Computed values

We ran GGA-PBEsol on TiNbRu2 (P4/mmm) and found that its elastic Debye temperature is 409.4 K.

We ran GGA-PBE on TaNb2 (I4/mmm) and found that its elastic Debye temperature is 261.0 K.

When TiAgAl2 (P4/mmm) is calculated with GGA-PBEsol, the elastic Debye temperature is 454.6 K.

When LuBSe3 (R-3c) is calculated with LDA, the elastic Debye temperature is 241.0 K.

We ran GGA-PBEsol on WSiC2 (P3m1) and found that its elastic Debye temperature is 532.3 K.

We ran GGA-PBE on CaPbS2 (P4/mmm) and found that its elastic Debye temperature is 283.3 K.

We ran r²SCAN on TaNbW2 (P4/mmm) and found that its elastic Debye temperature is 277.9 K.

We ran r²SCAN on HfZrCN (P4/mmm) and found that its elastic Debye temperature is 628.9 K.

We ran GGA-PBEsol on TiTaGe2 (P4mm) and found that its elastic Debye temperature is 386.7 K.

We ran PET-OMAD-S (machine-learned potential) on SnSi5 (P2/m) and found that its elastic Debye temperature is 420.5 K.

We ran GGA-PBEsol on omega-phase Zr and found that its elastic Debye temperature is 306.0 K. When it is measured, the Debye temperature is 306.1 K (polycrystal, from elastic constants, from ultrasonic speeds at about 7-11 GPa).

We ran LDA on SrSn3Te4 (Pm-3m) and found that its elastic Debye temperature is 210.4 K.